DFT results

According to r²SCAN+rVV10, La₆Sb₂TeS₃ in C2/m, No. 12 has a 5d-projected electron count per La site in the occupied bands of 2.1, a 4f-projected electron count per La site in the occupied bands of 0.2, a barycentre of the filled part of the La 4f band referenced to the Fermi energy of -2.15 eV, a 5s-projected electron count per Sb site in the occupied bands of 1.5, a barycentre of the filled part of the Sb 5s band referenced to the Fermi energy of -9.11 eV and a 5p-projected electron count per Sb site in the occupied bands of 3.7.
According to DFT-r2SCAN, SnZr₂C MAX phase has a one-dimensional rms displacement of Zr atoms at 0 K of 0.033 Å, a one-dimensional rms displacement of Sn atoms at 0 K of 0.038 Å and a one-dimensional rms displacement of C atoms at 0 K of 0.054 Å.
According to r²SCAN+rVV10, Hg₃K₂Ge₂Se₈ in Aea2, No. 41 has a Ge quadrupolar coupling magnitude of 14.7 MHz and a max. NQR freq. (Ge) of 2.26 MHz.
According to TM, MgCd₅STe₅ in P3m1, No. 156 (remark: doubtful: it includes the strain energy of another functional's geometry) has a formation energy of -0.44 eV atom⁻¹.
At the HSE06 with spin–orbit coupling level, HgGeTe in P3m1, No. 156 shows an undoped electrical conductivity over relaxation time along the a axis at room temperature of 280 ×10¹⁸ per Ω m s, an undoped electrical conductivity over relaxation time along the a axis at 600 K of 280 ×10¹⁸ per Ω m s, an undoped electrical conductivity over relaxation time along the a axis at 900 K of 280 ×10¹⁸ per Ω m s, a ratio of c-axis electrical conductivity to relaxation time at room temperature without doping of 370 ×10¹⁸ per Ω m s, a ratio of c-axis electrical conductivity to relaxation time at 600 K without doping of 370 ×10¹⁸ per Ω m s and a ratio of c-axis electrical conductivity to relaxation time at 900 K without doping of 370 ×10¹⁸ per Ω m s.
According to r²SCAN+rVV10, CuCaCsCl₄ in P2₁/m, No. 11 has an electron effective mass at 16° from c* of 0.41 m0, an electron mass parallel to the b-axis of 0.44 m0 and a me* (16° from [100]) of 0.51 m0.
At the BEEF-vdW level, Zr2VC in P-6m2 shows an average volume per atom of 16.3 A^3/atom.
According to MACE-MPA-0 (machine-learned potential), Ag2InGaS4 in I-42m has a G_VRH of 18.26 GPa, a Young's modulus (Voigt–Reuss–Hill average) of 49.31 GPa, an elastic constant C11 of 66.46 GPa, an elastic constant C12 of 48.99 GPa, an elastic constant C13 of 47.04 GPa and an elastic constant C33 of 76.20 GPa.
According to DFT-r2SCAN, Mg₂CaSr in Fm3̄m, No. 225 (remark: metallic, and in good metals electrons carry most of the heat) has a B/G of 1.75, a longitudinal sound velocity vL of 4.38 km s⁻¹, a shear wave velocity of 2.50 km s⁻¹, an average sound speed v_avg of 2.77 km s⁻¹, a ΘD of 255 K and a theoretical minimum κL of 0.50 W m-1 K-1.
At the N12 level, C₇H₈O in P2₁, No. 4 shows a calculated energy gap of 3.94 eV.
According to r²SCAN+U, WMnZnO₆ in P4₂nm, No. 102 (temperature: 600 K) has a median mean free path of heat-carrying phonons of 20 nm, a median velocity of the phonons responsible for heat conduction of 3.4 km s⁻¹ and a median phonon lifetime (heat-carrying modes) of 5.6 ps.
At the DFT-r2SCAN level, Ag₁₆Sr₆N in Im3̄m, No. 229 shows a perceptual lightness L* of 85, an a* value of 0.00, a yellowness (b*) of 4 and a chroma in the CIE L*a*b* colour space of 4.
At the OFR2 level, WIr5 in Cmmm shows a formation energy of -0.22 eV atom⁻¹.
According to r²SCAN with spin-orbit coupling, by independent particles and with the shift to HSE06's gap, where absorption reaches 1 per μm, NaI in Fm3̄m, No. 225 (geometry optimized at the r²SCAN+rVV10 level) has a calculated optical band gap of 4.48 eV. In experiments on it, the band gap is 5.9 eV (rock salt, mostly low-temperature values).
According to r²SCAN with HSE06 band edges, F on O's site in Ca3(PO4)2 in R-3m (site 6c at 0 0 0.32, in the growth that favours it most) has an E_form (EF at midgap) of 2.32 eV.
At the DFT-r2SCAN level, BaMgAgSn2 in I-4m2 shows an average Ba Bader charge of 1.27 e, an average Mg Bader charge of 1.47 e, an average Ag Bader charge of -0.50 e and an average Sn Bader charge of -1.12 e.
According to r²SCAN+rVV10, Mg2In2Te5 in P-3m1 has a C11 of 61.0 GPa, a C12 of 26.0 GPa, a C13 of 13.7 GPa, a C33 of 47.4 GPa, a C44 of 11.0 GPa and a C14 of 2.7 GPa.
According to PBE0, a Hf-on-Al substitution paired with a Hf-on-Al substitution in AlN has a binding energy of the complex for (Hf_Al–Hf_Al) (q = +2) formed from Hf_Al (q = +1) + Hf_Al (q = +1) (> 0 is attractive) of -0.56 eV, a binding energy of the complex for (Hf_Al–Hf_Al) (q = +1) formed from Hf_Al (q = 0) + Hf_Al (q = +1) (> 0 is attractive) of 0.78 eV, a binding energy of the complex for (Hf_Al–Hf_Al) (q = 0) formed from Hf_Al (q = 0) + Hf_Al (q = 0) (> 0 is attractive) of 1.31 eV, a binding energy of the complex for (Hf_Al–Hf_Al) (q = -1) formed from Hf_Al (q = -1) + Hf_Al (q = 0) (> 0 is attractive) of 1.73 eV and a binding energy of the complex for (Hf_Al–Hf_Al) (q = -2) formed from Hf_Al (q = -1) + Hf_Al (q = -1) (> 0 is attractive) of 1.64 eV.
At the DFT-HSE06 level, a F-on-O substitution in a-O₆₀Sr₂₀Ti₂₀ (avg. over sites, EF = 0 at the VBM, F₂ and O₂ molecule references) (remark: this method failed its lab check; a learned potential made the glass; the carrier often lies away from the defect) shows a formation energy in charge state -1 of 4.19 eV.
According to DFT-PBEsol, Se in C2, No. 5 has an average volume per atom of 24.0 A^3/atom. Measurements on Se (P21/c) find a volume of 29.81 Å³/atom (299 K, diffraction).
At the DFT-r2SCAN level, Mn4Ir3Al in P4/mmm shows a G-modulus of 101 GPa and a modulus of elasticity in tension of 254 GPa.
According to r²SCAN shifted to the HSE06 gap, NbNa₃S₄ in Fdd2, No. 43 has a zero-frequency electronic refractive index of 2.19, a high-frequency dielectric constant of 4.80, an index of refraction at 589 nm of 2.34, an optical birefringence (λ → ∞) of 0.028, a birefringence Δn at 589 nm of 0.037 and a constringence of 9.7.
At the DFT-PBEsol level, ZnRb₂GeS₄ in I4̄2m, No. 121 (lattice fixed to that of Rb₂ZnGeSe₄) shows a softest optical mode frequency at q = 0 (negative if unstable) of 25.70 cm^-1.
According to DFT-r2SCAN, Hg3Cd5S5Se3 in P3m1 (on the lattice of Hg3Zn5S5Se3) has a softest optical mode frequency at q = 0 (negative if unstable) of -28.02 cm^-1.